ZnScY2N (P4/mmm, no. 123) by r2SCAN meta-GGA → electrons per atom (filled shells, N 2p) 4.2, band centre from the Fermi level (filled shells, N 2p) -4.04 eV
Cd3Ni2Zr (P6/mmm, no. 191), cell parameters taken from ZrNi2Zn3 by vdW-DF2 → density of states within about 0.2 eV of the Fermi level 0.701 states/eV per atom, largest spin moment on one atom 0.000 μB
MnMg14CuO16 (Pmmm, no. 47) by r²SCAN+U → bulk over shear modulus 1.49, longitudinal sound speed 9.01 km/s, transverse sound speed 5.36 km/s, mean sound speed 5.93 km/s, Debye temperature 837 K, minimum lattice thermal conductivity 2.5 W/(m K)
ordered AlAs0.8Sb0.2 (I-4, no. 82), ε_[001] = +1.6%, uniaxial by DD-RSH-CAM → theoretical band gap 1.92 eV
zinc-blende MgS, vacant S site, at the defect's most favorable μ limit by r²SCAN with HSE06 band edges → formation energy with Fermi level at valence band top (charge +2) -3.17 eV, formation energy with Fermi level at valence band top (charge +1) -0.94 eV, formation energy with Fermi level at valence band top (charge 0) 1.54 eV, formation energy with Fermi level at valence band top (charge -1) 6.12 eV, formation energy with Fermi level at valence band top (charge -2) 11.50 eV
As9SeS5 (Cm, no. 8) by vdW-DF-C09 (remark: doubtful: it includes the strain energy of another functional's geometry) → energy of mixing from As3Se2 and As3S2 in the R-3m structure 4.180 meV/atom
AlCuS2 (P-4m2, no. 115), Gd-for-Cu substitution, at the defect's most favorable μ limit by r²SCAN with HSE06 band edges (remark: further charges may be stable) → formation energy with Fermi level in mid gap 3.38 eV
Zn2AuNi (P4/mmm, no. 123) by r2SCAN meta-GGA → interband ε2 (3 eV) 14, interband ε2 (5 eV) 6.9
amorphous As29Ge28Se43 by r²SCAN+rVV10 (remark: a learned potential made the glass; this method failed its lab check; its conductivities tend to be low) → Allen-Feldman thermal conductivity at 300 K 0.169 W/(m K), thermal diffusivity at 300 K 0.120 mm²/s
MoTi3C4 (I4/mmm, no. 139), (100) facet, thickness t = 10.7 Å by BEEF-vdW (remark: doubtful: it includes the strain energy of another functional's geometry) → surface energy 1.50 J/m²
Al2Ru3Si3 (P-1, no. 2), vacant Ru site, 2i site, fractional coordinates 0.37, 0.03, 0.23, growth regime where this defect forms most readily by r²SCAN with HSE06 band edges → formation energy with Fermi level at valence band top (charge 0) 1.80 eV, formation energy with Fermi level at valence band top (charge -1) 1.80 eV, formation energy with Fermi level at valence band top (charge -2) 1.81 eV
Bi3Ga4Sb (I-42m, no. 121) by r²SCAN+rVV10 → shear modulus 27 GPa, Young's modulus 67 GPa
CuRuW2Nb4 (R-3m, no. 166) by DFT-LDA → density of states within about 0.2 eV of the Fermi level 0.604 states/eV per atom
Al3RuHf2 (R-3m, no. 166) by HISS (remark: without LO-TO splitting) → top optical phonon 483 cm⁻¹
ScRh on 4H-SiC(000-1) by r2SCAN meta-GGA → interface energy 1.52 J/m²
ordered BeZnS1.25Se0.75 (P3m1, no. 156) by DFT-LDA → hole mass (harmonic mean over directions) 0.414 m_e
Sr2NiSe3O9 (P-1, no. 2), (010) facet, outermost layer O, subsurface SrSe, from the bulk band edges by r²SCAN+U → surface ionization energy 5.37 eV
In7MgBa2 (P-4m2, no. 115) by r2SCAN meta-GGA → colour CIELAB (L*) 81, colour CIELAB (a*) 0.00, colour CIELAB (b*) -4, colour CIELAB (C*) 4
amorphous Al50N50, Ti-for-Al substitution, ⟨…⟩ over sites by HSE06 hybrid DFT (remark: this method missed its lab check in oxides; a learned potential made the glass; only 2 of 6 sites gave a value) → vertical level above valence band (charge -1 to 0) 2.56 eV, vertical level below conduction band (charge -1 to 0) 0.98 eV
Co2Fe2Mn3 (R3m, no. 160), under biaxial strain of -0.5% in the (0001) plane by BEEF-vdW → density of states within about 0.2 eV of the Fermi level 1.527 states/eV per atom
Ag2RhMg6 (P-3m1, no. 164) by r2SCAN meta-GGA → colour CIELAB (L*) 88, colour CIELAB (a*) 0.00, colour CIELAB (b*) -1, colour CIELAB (C*) 1
AuCu3La3 (Imm2, no. 44) by r2SCAN meta-GGA → resistivity times mean free path along worst axis 23.1 ×10⁻¹⁶ Ω m², spin polarisation of current -21 %
zinc-blende BP (F-43m), -3.6% uniaxial strain along [001] by GGA-PBEsol → lowest optical phonon at the zone centre (negative if imaginary) 825.6 cm⁻¹, mean lattice thermal conductivity at 300 K 543.5 W/(m K), lattice thermal conductivity across the c axis at 300 K 546.2 W/(m K), lattice thermal conductivity along the c axis at 300 K 538.1 W/(m K), mean lattice thermal conductivity at 300 K with a single isotope of each element 614.1 W/(m K) [experimental value: unstrained BP (F-43m): thermal conductivity = 350 W/(m K) (300 K); unstrained BP (cubic, F-43m): thermal conductivity = 500 W/(m K) (298 K); unstrained BP (zincblende, F-43m): thermal conductivity = 4.6 W/(cm K), or 460 W/(m K)]
TiGeTe4 (Cmc21) by vdW-DF3-opt2 → energy of formation -0.38 eV per atom